Calculated properties

* SrZnSnSe4 (strontium zinc tin selenide) (Ama2): r2SCAN+rVV10 44 component of the elastic stiffness tensor in Voigt notation 26.0 GPa, 55 component of the elastic stiffness tensor in Voigt notation 16.6 GPa, 66 component of the elastic stiffness tensor in Voigt notation 13.6 GPa
* titanite-type CaSi2O5 (C2/c): rev-vdW-DF2 unit-cell parameter a 6.370 Å, cell length b 8.438 Å, c 6.584 Å, beta 113.22 ° [experiment: a = 6.342 Å (single crystal, single-crystal X-ray diffraction at room pressure, on the paper's own axes)]
* CrMnFeGe (chromium manganese iron germanide) (F-43m): r2SCAN imaginary part of the interband dielectric function at 0.5 eV 24, imaginary part of the interband dielectric function at 0.75 eV 12, imaginary part of the interband dielectric function at 1 eV 9.9, imaginary part of the interband dielectric function at 1.25 eV 7.5, imaginary part of the interband dielectric function at 1.5 eV 13, imaginary part of the interband dielectric function at 2 eV 16
* MgZrP (magnesium zirconium phosphide) (P4/nmm): r2SCAN unscreened Drude ħω_p 3.46 eV, smallest principal Drude plasma energy ħω_p 0.59 eV, lowest-energy plasmon 16.99 eV, solar absorptance of an opaque sample 60 %, luminous transmittance of a 10 nm thick film 35 %, spectral extent of optical hyperbolicity 0.59 eV
* Ca5Ga6O14 (calcium gallium oxide) (Cmc21): PBE0 heat of formation -2.5 eV/atom
* germanium disulfide (P42/nmc): r2SCAN+rVV10 lowest zone-centre optical mode frequency 41 cm-1, highest zone-centre phonon wavenumber with the longitudinal-optical (LO) correction 464 cm-1, max. principal static dielectric constant εs 10.2
* C14H10BrNO2 (P-1): r2SCAN+rVV10 shifted to the HSE06 gap threshold energy for direct absorption of 1 per micrometer 4.76 eV, computed absorption edge offset above Eg 0.22 eV, threshold energy for direct absorption of 10 per micrometer 4.83 eV, direct absorption coefficient at 589 nm 0.00 per μm, ideal solar cell efficiency η (thickness L = 0.5 μm, direct absorption) 0.0 %
* intermetallic Ta6NbAl (Cmmm): r2SCAN unscreened Drude ħω_p 3.84 eV, smallest principal Drude plasma energy ħω_p 3.20 eV, lowest-energy plasmon 21.55 eV, Q_LSP (−ε′/ε″) at 633 nm 0.33, solar absorptance of an opaque sample 36 %, luminous transmittance of a 10 nm thick film 22 %
* BiAs3S6 (P21/m), electron transport: r2SCAN+SOC (remark: The undoped crystal's own electrons and holes change the coefficient by 10 μV/K or more up to 10¹⁸ per cm³ at 900 K, and the second set's often at heavier doping and lower temperature too. Those values hang on the gap, and on giving electrons and holes the same relaxation time. r2SCAN usually makes a gap too narrow. HSE06 gives these bands a gap of 1.26 eV) maximum power factor divided by relaxation time at room temperature 7.8 ×10¹⁰ W/(m K² s), maximum power factor divided by relaxation time at 600 K 13 ×10¹⁰ W/(m K² s), maximum power factor divided by relaxation time at 900 K 19 ×10¹⁰ W/(m K² s)
* intermetallic CuAg4Zn5 (P4/mmm): r2SCAN spectral extent of optical hyperbolicity 0.00 eV, ⟨ε2^inter⟩ (800–2500 nm) 8.3
* Ba7Al4Sb9 (barium aluminum antimonide) (Pmmn), (001)-oriented surface, outermost layer Sb, subsurface Ba, Ba2Sb4, 2 Al and 2 Al: r2SCAN+rVV10 half the trace of the surface stress tensor (tensile positive) 0.0 N/m
* YCu7O12 (yttrium copper oxide) (Im-3): r2SCAN average volume per atom 9 Å³ per atom
* Pd(001) in contact with Na2O(111): r2SCAN+rVV10 interlayer distance at the interface 2.59 Å
* La3Mg4Ge4 (lanthanum magnesium germanide) (Immm): r2SCAN unscreened Drude ħω_p 2.36 eV, smallest principal Drude plasma energy ħω_p 2.19 eV, lowest-energy plasmon 13.17 eV, solar absorptance of an opaque sample 53 %, luminous transmittance of a 10 nm thick film 25 %, spectral extent of optical hyperbolicity 0.00 eV
* MoFe3Al6Si2 (molybdenum iron aluminum silicide) (P4/mmm): r2SCAN shear modulus 127.8 GPa, elastic modulus (E) 295 GPa
* Ge11RuSi12O48 (C2), (100)-oriented surface: r2SCAN (remark: perhaps lowered by a distortion) γ_surf 1.2 J m-2
* FeRuSb4 (iron ruthenium antimonide) (P2/m): r2SCAN (remark: metallic, and in good metals electrons carry most of the heat) K/G 1.21, compressional wave velocity 4.79 km s⁻¹, shear-wave speed cs 3.01 km s⁻¹, average sound speed v_avg 3.31 km s⁻¹, Debye temperature 357 K, glass limit of κ_lat 0.79 W/m-K
* ZnIr2S4 (zinc iridium sulfide) (Fd-3m), temperature: 300 K: r2SCAN κph 30 W/m-K, phonon thermal conductivity of the isotopically pure crystal 31 W/m-K, lattice thermal conductivity at a crystallite size of 100 nm 9.8 W/m-K, lattice thermal diffusivity (D_lat) 15 mm²/s, ρc_v 2.03 MJ/(m³ K), anharmonic phonon line width in % of frequency (heat-capacity-weighted average) 0.38
* Pd6SnSbTe (I4mm): r2SCAN density 9.89 g/cc, formation energy ΔEcp relative to the most competing phases 32 meV atom⁻¹, E_coh 4.06 eV/atom, Fermi-level density of states 0.30 per eV per atom
* D024 TiPt3 (P63/mmc), +1.5% (10-10) biaxial strain, out-of-plane dimension fixed: mBEEF density of states within about 0.4 eV of the Fermi energy 0.513 states/eV per atom
* intermetallic Re2RuOs (P-6m2): r2SCAN, with independent particles thin-film extinction coefficient (k) at λ = 193 nm 3.14, Re(ñ) of the film at 193 nm 1.20, thickness for OD 3 at 193 nm 35 nm
* Y2(CN2)3 (R-3c), O on N's site: r2SCAN with HSE06 band edges transition level ε(-/+) measured from the VBM 3.23 eV, transition level ε(-/+) measured down from the CBM 2.00 eV
* TlSrYCl6 (thallium strontium yttrium chloride) (P-31c): r2SCAN+rVV10 heat of formation -2.4 eV/atom
* cubic BaSnO3(100)/tetragonal PrOBr(001) heterojunction: r2SCAN+rVV10 with HSE06 band edges (remark: 4f levels left out) ΔEv (BaSnO3 relative to PrOBr) 1.90 eV, ΔEc (BaSnO3 relative to PrOBr) -0.896 eV
* intermetallic LaHg3Al (I4mm): MACE-MPA-0 (machine-learned potential) minimum optical phonon frequency ω_min at the Γ point (imaginary modes negative) 26.64 cm-1
* amorphous antimony-tellurium-selenium (9 at.% Sb, 54 at.% Te and 37 at.% Se): r2SCAN+rVV10 density 5.374 g/cc, elastic modulus (E) 17.992 GPa, average CN 2.229, bond length (mean) 2.686 Å
* Ag2GeO2F2 (C2/m): r2SCAN (remark: has imaginary modes; without LO-TO splitting) top zone-centre optical mode 654 cm-1
* MgCd2ZnSO3 (Pm), uniaxial ε_[010] = +1.6%, ε⊥ = 0: PBEsol minimum optical phonon frequency ω_min at the Γ point (imaginary modes negative) 62.63 cm-1
* Sb3Te2Se2 (C2/m), S substituting for Te, 12.5% S: optB86b-vdW (remark: doubtful: the cells may differ in a second way, such as a distortion that only some of them made, so their differences needn't come from the stated change) density of states within about 0.4 eV of the Fermi energy 0.335 states/eV per atom
* AuTeI (P21/c), on the r2SCAN+rVV10 structure: DD-RSH-CAM with spin-orbit coupling computed minimum direct energy gap 1.33 eV [experiment: optical gap = 0.9 eV (approximate value, spectral reflectance)]
* La2CuAlO6 (R32): r2SCAN+U net magnetization 0.0 μB per atom
* Sr2ZnGa4Ge3 (P-4m2), neutral Zn-on-Ge antisite (5-fold site), 30-atom cell: PBEsol density of states within about 0.4 eV of the Fermi energy 0.320 states/eV per atom